Simulation summary

According to r2SCAN+U, SrEuNiO2Br2 (space group I4mm, No. 107) has a minimum Ni–O interatomic distance of 2.03 Å, a minimum Eu–O interatomic distance of 2.55 Å, a minimum Sr–O interatomic distance of 2.61 Å and a minimum Ni–Br interatomic distance of 2.89 Å.
According to r²SCAN, the 197Au Mössbauer resonance in NiAu2Zn (space group Fm-3m, No. 225) has a QS(Au) of 0.00 mm/s.
According to r²SCAN, Ni5SiP (space group P4/mmm) has a reflectance at a wavelength of 450 nm of 53 %, a reflectance at a wavelength of 550 nm of 59 %, a reflectance at a wavelength of 633 nm of 61 % and a reflectance at a wavelength of 650 nm of 62 %.
According to r²SCAN, V2SiC (space group P63/mmc) has an electrical resistivity of a square nanowire 8 nm wide at 300 K (r2SCAN, with any SOC correction) of 41.7 uOhm cm, a Drude relaxation time at 300 K (r2SCAN, with any spin-orbit correction) of 18.3 fs, an electrical resistivity due to phonon scattering at 77 K in the Ziman approximation, using r2SCAN with any correction for spin-orbit interaction of 1.51 uOhm cm, a plasma energy ħω_p calculated with r2SCAN, including any SOC shift of 3.47 eV, a temperature coefficient of the phonon-limited resistivity at 300 K of 0.466 % per K and a resistivity along the most resistive direction divided by that along the least resistive (r²SCAN, any spin-orbit correction included) of 1.10.
According to r2SCAN+SOC, hole carriers in BaSrAg2Se2F2 (space group P4mm, No. 99) has a largest ratio of power factor to scattering time at 300 K with a thermopower of at least 100 μV/K in magnitude of 6.0 ×10¹⁰ W/(m K² s).
According to r2SCAN+U, Sr2NiWO6 (space group C2/m) has a crystallographic density Dx of 6.94 g/cm³. Experiment gives Sr2NiWO6 (tetragonal double perovskite, I4/m) a density of 6.97 g/cm³ (powder, nanostructure, 292 K, X-ray density, nanocrystalline, 49 nm crystallites, XRD Rietveld refinement).
At the r²SCAN level, a (100)-oriented Zn2SiSe4 surface (space group I-42m, No. 121) shows a surface energy per unit area of 0.37 J m-2.
According to HSE06, orthorhombic GeS (space group Pnma) has a computed band gap Eg of 1.61 eV. As measured, GeS (Pnma) has a band gap of 1.6 eV.
At the r2SCAN+U level, monoclinic Ba2CoSi2O7 (at 300 K) shows a median mean free path of heat-carrying phonons of 30 nm, a median speed of heat-carrying phonons of 2.5 km s⁻¹ and a median relaxation time of heat-carrying phonons of 10 ps.
At the r²SCAN level, IrCoCu2Al6 (space group P3m1, No. 156) shows a heat of formation of -0.52 eV atom⁻¹.
According to r2SCAN+rVV10, VTe2 (space group P-3m1) has a heat of formation of -0.43 eV atom⁻¹.
According to r²SCAN, La2Ag2Sn (space group Immm, No. 71) has an Im ε_inter at ħω = 0.5 eV of 72, an Im ε_inter at ħω = 0.75 eV of 35, an Im ε_inter at ħω = 1 eV of 27, an Im ε_inter at ħω = 1.25 eV of 18, an Im ε_inter at ħω = 1.5 eV of 22 and an Im ε_inter at ħω = 2 eV of 15.
According to r²SCAN, CaAu8 (space group I4/mmm) has a mean Bader atomic volume of calcium of 11.4 Å^3 and a mean Bader atomic volume of gold of 19.2 Å^3.
According to r2SCAN+rVV10 with HSE06 band edges, a Sr-on-Ra antisite in Ra2SrSe3 (space group P-3m1, No. 164) (in the growth that favours it most) has an E_form at the VBM (q = +2) of 0.49 eV, an E_form at the VBM (q = +1) of 0.08 eV and an E_form at the VBM (q = 0) of 0.14 eV.
At the PBEsol+D3(BJ) level, LiLa2CuO2Se2 (space group P-4m2, No. 115) shows a lowest zone-center optical phonon frequency (negative if imaginary) of 86.25 cm^-1.
According to r²SCAN, ordered ZnSe0.5S0.5 (space group P-4m2, No. 115) has an energy above the convex hull of 10 meV/atom, a cohesive energy of 3.01 eV atom⁻¹ and a crystallographic density Dx of 4.76 g/cm³.
At the HSE06 level, CoCr(BO3)2 (space group R-3, No. 148) shows a computed band gap Eg of 3.55 eV.
According to r²SCAN, V6PdPt (space group Pm-3) has a bulk modulus of 196 GPa.
According to WC, a (10-10)-oriented Zr2N surface (space group P-3m1, No. 164) (11.3 Å film) has a DOS within ~0.2 eV of EF of 1.117 states/eV per atom.
According to r2SCAN+U, CsBiCuF6 (space group P1, No. 1) has a principal EFG component Vzz at the Cs site of 5.05 ×10²¹ V/m², an EFG asymmetry parameter η at the Cs site of 0.87, an absolute value of the nuclear quadrupole coupling constant of cesium of 0.419 MHz, a position of the highest-frequency peak in the cesium NQR spectrum of 0.083 MHz, a principal EFG component Vzz at the Bi site of -22.8 ×10²¹ V/m² and an EFG asymmetry parameter η at the Bi site of 0.23.
According to r²SCAN, Ca2Sn4SeS5 (space group Cmmm, No. 65) has a computed band gap Eg of 0.43 eV.
At the r²SCAN level, Sr15Pd5O24 (space group R32, No. 155) shows an energy above the convex hull of 20 meV/atom, a cohesive energy of 4.94 eV atom⁻¹ and a crystallographic density Dx of 5.79 g/cm³.
At the r²SCAN level, 3R-copper indium oxide shows an average longitudinal optical (LO) phonon energy of 60 meV.
At the r²SCAN level, NiIrZn (space group I4mm, No. 107) shows an Im ε_inter at ħω = 3 eV of 13 and an Im ε_inter at ħω = 5 eV of 6.3.
At the r²SCAN level, V3Ni2 (space group I4/mmm, No. 139) shows a heat of formation of -0.16 eV atom⁻¹.
At the LDA level, rutile germanium oxide (space group P42/mnm, No. 136) (-1% uniaxial strain along [110]) shows an atomic volume of 9.1 Å^3/atom. In experiments on unstrained GeO2 (P42/mnm), the volume is 9.22 Å³/atom (diffraction).
At the r²SCAN level, RbK2OsO4 (space group I-4m2, No. 119) shows an in-plane (ab) hole effective mass of 24 m0 and a hole eff. mass (c direction) of 16 m0.
At the r2SCAN+rVV10 level, Ca4RhSn (space group C2/c, No. 15) shows an atomic volume of 29.5 Å^3/atom.
At the HSE06+SOC level, InAlAs (25% In)/AlAs on a (001) GaAs substrate shows a conduction band offset of the second layer with respect to the first layer of -0.071 eV, a valence band offset of the first layer with respect to the second layer of 0.251 eV, a computed bandgap of the first layer of 1.791 eV and a computed bandgap of the second layer of 1.971 eV.
At the r2SCAN+rVV10 level, lead(II) telluride (space group I4/mmm, No. 139) shows a 6s orbital population per Pb atom (occupied states) of 1.9, a centre of gravity of the occupied Pb 6s states with respect to the top of the valence band of -8.09 eV, a 6p orbital population per Pb atom (occupied states) of 1.8, a 5s orbital population per Te atom (occupied states) of 1.8, a centre of gravity of the occupied Te 5s states with respect to the top of the valence band of -10.97 eV and a 5p orbital population per Te atom (occupied states) of 4.4.
At the revTPSS level, alpha-magnesium bismuthide (space group P-3m1, No. 164) shows an atomic volume of 27.8 Å^3/atom.
At the r²SCAN level, a (001)-oriented TiCuGe surface (space group Pnma, No. 62) shows a surface energy per unit area of 1.78 J m-2.